Simulation summary

When monoclinic NaPuO5As in C2/c, No. 15 is calculated with r2SCAN, the hole effective mass along [001] is 1.9 m_e.
We ran HSE06 on the monoclinic AlBiTe3(001) surface in P21/m, No. 11 (21.4 Å slab) and found that its calculated min. direct gap is 0.600 eV.
When monoclinic Ba5Zn2B4O12F2 in C2/c, No. 15 is calculated with r2SCAN, the B/G is 2.60, the longitudinal sound velocity v_L is 4.59 km s⁻¹, the S-wave velocity V_S is 2.31 km s⁻¹, the average sound velocity is 2.59 km s⁻¹, the Debye temperature is 317 K and the minimum lattice thermal conductivity is 0.86 W/(m K).
We ran r2SCAN on tetragonal ZnMgGe2As4 in I-4, No. 82 and found that its volume per atom is 23.6 Å3/atom.
We ran r2SCAN+D3(BJ) on monoclinic C6Cl4S4 in P21/c, No. 14 (-1.2% uniaxial deformation along [001]) and found that its electron effective mass is 1.47 m_e.
We ran r2SCAN on orthorhombic Ga4Pt2ScCa in Amm2, No. 38 and found that its reflectance at 450 nm is 53 %, its reflectance at 550 nm is 55 %, its reflectance at 633 nm is 54 % and its reflectance at 650 nm is 54 %.
We ran r2SCAN on PbTaSbO6 in P-31c and found that its average QTAIM atomic volume of Pb is 22.3 Å^3, its average QTAIM atomic volume of Ta is 9.2 Å^3, its average QTAIM atomic volume of Sb is 9.1 Å^3 and its average QTAIM atomic volume of O is 15.3 Å^3.
We ran r2SCAN on NdPdSb in P63/mmc and found that its EFG tensor eigenvalue V_zz for Pd is 11.3 ×10²¹ V/m², its electric field gradient asymmetry η at the palladium nucleus is 0.00, its magnitude of the Pd quadrupole coupling constant is 180 MHz, its highest pure quadrupole resonance frequency of palladium is 53.9 MHz, its EFG tensor eigenvalue V_zz for Sb is -7.71 ×10²¹ V/m² and its electric field gradient asymmetry η at the antimony nucleus is 0.00.
When Ba2VN3 in Cmce is calculated with r2SCAN + spin-orbit coupling, the intrinsic a-axis conductivity per unit relaxation time (σ_a/τ) at T = 900 K is 0.00026 ×10¹⁸ per Ω m s, the undoped electrical conductivity over relaxation time along the b axis at 900 K is 5.2e-05 ×10¹⁸ per Ω m s and the undoped electrical conductivity over relaxation time along the c axis at 900 K is 4.7e-05 ×10¹⁸ per Ω m s.
We ran r2SCAN on rhombohedral In2Lu2S in R-3m, No. 166 and found that its volume per atom is 24.5 Å3/atom.
We ran r2SCAN+U on tetragonal PuNaCl4 in P4/mmm, No. 123 and found that its EFG tensor eigenvalue V_zz for Na is -0.13 ×10²¹ V/m², its electric field gradient asymmetry η at the sodium nucleus is 0.36, its magnitude of the Na quadrupole coupling constant is 0.328 MHz, its highest pure quadrupole resonance frequency of sodium is 0.167 MHz, its EFG tensor eigenvalue V_zz for Cl is -5.09 ×10²¹ V/m² and its electric field gradient asymmetry η at the chlorine nucleus is 0.88.
We ran r2SCAN+rVV10 and HSE06 on tetragonal MnRbAs in P4/nmm, No. 129 and found that its frequency of the strongest IR mode is 199 1/cm, its infrared intensity I_IR of the strongest IR-active phonon is 290 km/mol, its total integrated IR intensity is 365 km/mol and its wavenumber of the highest-lying longitudinal polar phonon is 231 1/cm.
When monoclinic Au2La6C in P21/c, No. 14 is calculated with r2SCAN, the electron count per formula unit in the interstitial region is 0.16.
We ran r2SCAN on rhombohedral ZnAgPdSr in R3m, No. 160 and found that its magnitude of the Zn quadrupole coupling constant is 20.8 MHz and its highest pure quadrupole resonance frequency of zinc is 6.23 MHz.
We ran r2SCAN+U on rhombohedral Pu7AsCl12 in R-3, No. 148 and found that its average QTAIM atomic volume of Pu is 24.1 Å^3, its average QTAIM atomic volume of As is 32.5 Å^3 and its average QTAIM atomic volume of Cl is 34.7 Å^3.
When trigonal Sn2In7 in P-31m, No. 162 is calculated with PET-OMat-S (machine-learned potential), the lowest zone-center optical phonon frequency (negative if imaginary) is 18.23 1/cm.
We ran HSE06 on monoclinic Sn4AlGaRb2 in C2, No. 5 and found that its calculated E_g (direct) is 0.93 eV.
We ran r2SCAN on a 2D form of CdV2Br6 and found that its IP is 5.40 eV.
When AlCuO2 (R-3m) is measured, the highest zone-centre phonon is 773 cm⁻¹ (delafossite 3R, powder, 300 K, Raman spectroscopy). We ran r2SCAN, harmonic on delafossite AlCuO2 in R-3m, No. 166 (element: Cu) and found that its frequency of the lowest-lying optic mode at the Brillouin-zone centre (r²SCAN, imaginary taken as negative) is 158 1/cm, its highest Γ-point phonon frequency without LO-TO splitting (r2SCAN) is 773 1/cm, its r2SCAN frequency of the softest cell-doubling mode (imaginary shown as negative) is 77 1/cm, its largest imaginary phonon frequency (r2SCAN, given as negative, 0 if none) is 0 1/cm, its r²SCAN maximum phonon frequency ω_max is 881 1/cm and its r²SCAN mean phonon frequency is 420 1/cm.
We ran r2SCAN+rVV10 on rhombohedral SnBi2Se4 in R-3m, No. 166 and found that its hydrostatic pressure coefficient of the energy gap is -142 meV/GPa, its calculated derivative of the band gap with respect to ln V is 4.94 eV, its calculated logarithmic volume derivative of the minimum direct bandgap is 4.94 eV and its bulk modulus is 34.9 GPa.
We ran r2SCAN+rVV10 on TiO2(112) (I41/amd) on a FeS2(100) substrate and found that its interface separation energy is 1.79 J m⁻², its shortest distance across the interface is 1.98 Å and its interface dipole (ID) is 0.380 eV.
When the orthorhombic In2Pt2PdZr3Mg(011) surface in Amm2, No. 38 (In termination above Pt) is calculated with r2SCAN, the vacuum work function is 4.52 eV.
When monoclinic HfY5Sb6 in C2/m, No. 12 is calculated with r2SCAN+rVV10, the volume per atom is 28.4 Å3/atom.
When orthorhombic Pt2PdFeO6 in Cmmm, No. 65 is calculated with r2SCAN+U, the formation energy from the elements is -0.94 eV atom⁻¹.